Tables give the electron affinity of bromine as 325 kJ/mol.

Europium has an electron affinity of 11 kJ/mol.

The electron affinity of the tellurium atom is 190 kJ/mol.

In the gas phase, bismuth has an electron affinity of 91 kJ/mol as a free atom.